DFT results

At the r²SCAN level, Al$_2$Ga$_2$Mg [I4/mmm] shows a volume of 18.6 Å3/atom.
At the r²SCAN level, CdGeBi$_2$ [I-42d] shows a volume of 34.8 Å3/atom.
According to MACE-MPA-0 (machine-learned potential), RbNaTlBi [R3m] has a volume of 42.1 Å3/atom.
At the r²SCAN level, Au$_8$Pt [I4/mmm] shows a volume of 17.2 Å3/atom.
According to PBEsol, GaIr$_3$YGd [R3m] (at a pressure of 4 GPa) has a volume of 17.2 Å3/atom.
According to r²SCAN, Au$_3$Pd$_2$Ba$_3$ [Cmcm] has a volume of 29.0 Å3/atom.
At the HSE06 level, zirconium nitride fluoride [P2$_1$/c] shows a volume of 12.6 Å3/atom.
According to LDA, AlCo$_4$Nb [F-43m] has a volume of 11.5 Å3/atom.
At the PBEsol level, Cu$_2$Al$_2$Rh [P4/m] (biaxial ε$_∥$ = -1%, (001) plane) shows a volume of 12.9 Å3/atom.
According to PBEsol, AgAuCd$_2$ [Fm-3m] has a volume of 18.1 Å3/atom. When it is measured, the volume is 18.35 Å³/atom (diffraction).
According to r²SCAN, Co$_5$Fe$_2$ [R-3m] has a volume of 11.2 Å3/atom.
According to r²SCAN, Mg$_2$Ca$_7$Te$_4$Se$_5$ [R-3m] has a volume of 28.9 Å3/atom.